DFT results

At the r2SCAN+rVV10 level, monoclinic Pb₇O₄(BO₃)Br₃ [C2/c, #15] shows a volume of 21.0 Å³/atom. Experimentally, it has a volume of 21.17 Å³/atom (293 K, diffraction).
At the r2SCAN level, T′-Nd₂CuO₄(1 0 1) surface [I4/mmm, #139] (top layer CuO, then O and, on the other side, top layer O, then Nd) shows an average surface energy of 1.13 J m-2 and an average isotropic surface stress (positive = tensile) of 1.7 N/m.